## Ni2CoAlS4 [Cm, no. 8]
r²SCAN results
maximum local magnetic moment: 2.18 μ_B
magnetisation μ_0M: 0.00 T

## In2AlN3 [P63mc, no. 186]
r²SCAN results
mass per unit volume: 5.98 g/cm^3
cohesive energy per atom: 4.29 eV per atom

## MnAg2P2 [P-3m1, no. 164]
r²SCAN results
mean atomic volume: 17.2 Å³/atom

## CoNi [R-3m, no. 166]
r²SCAN results
enthalpy of formation: 0.02 eV per atom

## Cd3ZnTe2Se2 [P21, no. 4]
a Pourbaix diagram (r²SCAN, with tabulated energies of ions and oxides) results
worst-case fractional loss of atoms except O and H by dissolution or volatilisation at pH 7 for potentials from −0.7 to 0.7 V: 58 %
volume ratio of oxygen-containing solid products to the parent phase at its least stable potential between −0.7 and 0.7 V at pH 7: 0.6
worst-case Pourbaix instability (pH = 7, E = −0.7 to 0.7 V): 0.61 eV per atom

## Be3WN4 [I-42m]
r²SCAN results
mass per unit volume: 6.21 g/cm^3
signed distance to the hull of all other phases (positive above): 16 meV atom⁻¹
cohesive energy per atom: 5.77 eV per atom

## hexagonal antiperovskite LiBa3N
r²SCAN+rVV10 results
enthalpy of formation: -0.40 eV per atom

## RbLiGe2I6 [R3]
HSE06 results
calculated lowest direct bandgap: 2.76 eV
calculated E_gap with SO coupling: 2.64 eV

## Ba impurity in a 10 nm Ga25In11N36 layer
VASP (HSE06 on PBE+U geometries) results
trap level above the valence band edge: 1.118 eV
activation energy for electron capture: 0.180 eV
log10 SRH carrier lifetime: -7.81 s
η_int at 1000 A/cm²: 46.3 %

## RhAs (rhodium monoarsenide) [Pnma, no. 62]
PBE results
shear modulus G: 61 GPa
Young's modulus of elasticity: 163 GPa

## rock-salt lead selenide, -2.4% (001) biaxial strain, out-of-plane dimension fixed
PBEsol results
wavenumber of the lowest-lying optical phonon at the Brillouin zone centre (negative if imaginary): 51.88 1/cm

## BaAgBi [P63/mmc, no. 194]
r²SCAN+rVV10 results
calculated E_gap: 0.00 eV

## ScGaAl2N4 [R3m, no. 160]
PBEsol results
hole eff. mass (directional harmonic avg.): 0.699 m0

## alpha-GeTe [R3m], +1.5% biaxial strain in the (0001) plane
rSCAN results
mean atomic volume: 28.3 Å³/atom
expt.: unstrained GeTe (Fm-3m): volume = 26.81 Å³/atom (diffraction)

## Cs2MnP2O7 [Cm]
HSE06 results
calculated lowest direct bandgap: 4.55 eV
mass per unit volume: 3.36 g/cm^3
expt.: Cs2MnP2O7 (Pnma): density = 3.775 g/cm³ (calculated from X-ray cell)

## face-centered cubic iridium, 5 GPa
r²SCAN results
EPC constant λ: 0.412
electronic mean free path at T = 300 K: 9.066 nm
expt.: Ir (Fm-3m) at ambient pressure: electron–phonon coupling constant = 0.33 (by McMillan's formula, from Tc and Debye temperature with mu* = 0.13)